Calculated properties

1. trigonal strontium magnesium cobalt fluoride (SrMgCoF6) (P-31c, No. 163), (10-11)-oriented surface, terminated by F (out of SrF2) over Co and F, from the bulk band edges: HSE06 surface electron affinity χ 1.9 eV
2. monoclinic silver zinc gallium telluride (AgZnGaTe3) (Cm, No. 8): HSEsol calculated band gap 0.9 eV
3. monoclinic TaTlOBr2Cl2 (C2, No. 5): r²SCAN+rVV10 convex hull distance ΔE_hull 7 meV per atom, atomisation energy per atom 4.40 eV/atom, theoretical density 5.82 g/cm³, heat of formation with spin-orbit effects included -1.637 eV/atom
4. BeGeN2 (Pna21), Ge on Be's site, in equilibrium with the phases into which the crystal would decompose: r²SCAN with HSE06 band edges (remark: further charges may be stable) formation energy with the Fermi level at midgap 2.92 eV
5. A15 IrV3: PBE+D3 volume 13 Å³/atom; vs measured: volume = 13.70 Å³/atom (diffraction)
6. zinc-blende InSb (F-43m), Ca substituting for In, 1 in 16: PBEsol substitutional energy -0.2 eV
7. β-AlGaO3/β-Ga2O3 heterojunction, coherently strained to (010)-oriented β-AlGaO3: a dielectric-dependent hybrid + SOC (remark: this method failed a lab check: barrier for holes) valence band discontinuity ΔE_v (positive if higher in β-AlGaO3) -0.0182 eV
8. La4PtZn3 (P4/mmm): r2SCAN average partial charge on lanthanum by Bader partitioning 1.24 e, average partial charge on platinum by Bader partitioning -1.71 e, average partial charge on zinc by Bader partitioning -1.09 e
9. CaPtSi3 (I4mm): PBEsol + SOC median phonon energy weighted by contribution to the resistivity at 77 K 15 meV
10. monoclinic potassium magnesium hafnium selenide (K2MgHf2Se6) (C2/m, No. 12): r²SCAN+rVV10 convex hull distance ΔE_hull 0.0 meV per atom, atomisation energy per atom 4.60 eV/atom, theoretical density 5.16 g/cm³, heat of formation with spin-orbit effects included -1.573 eV/atom
11. tetragonal Cu2CoAl4 intermetallic (P4/mmm, No. 123): HSE06 calculated band gap 0.0 eV
12. monoclinic lead titanium oxide (PbTi3O7) (P21/m, No. 11), manganese incorporated on the titanium sublattice, reduced coordinates (0.55, 0.25, 0.9), position 2e: HSE06 trap level E_t − E_v (0/−) 1.30 eV, trap depth E_c − E_t (0/−) 2.01 eV, trap level E_t − E_v (−/2−) 2.41 eV, trap depth E_c − E_t (−/2−) 0.90 eV
13. orthorhombic thallium cadmium fluoride (TlCd2F5) (Cmcm, No. 63): r²SCAN shifted to the HSE06 gap real part of the refractive index for E ∥ a at 589 nm 1.68, b-axis refractive index at 589 nm 1.70, real part of the refractive index for E ∥ c at 589 nm 1.69
14. chalcopyrite SnZnP2 (I-42d, No. 122): LDA calculated band gap 0.6 eV; vs measured: band gap = 1.66 eV (298 K, direct)
15. tetragonal rubidium zinc phosphide (RbZn4P3) (P4/mmm, No. 123): r2SCAN pressure derivative of the highest mode frequency 5.1 cm-1/GPa, Grüneisen constant of the highest-frequency vibration 0.66, minimum phonon Gruneisen parameter with a low-frequency cutoff of 50 cm-1 0.66, B_0 41 GPa
16. TaCr2 (Fd-3m), +2% uniaxial strain along [111]: HSE06 lowest optical-branch frequency at the BZ center (negative for an imaginary mode) 149.6 cm-1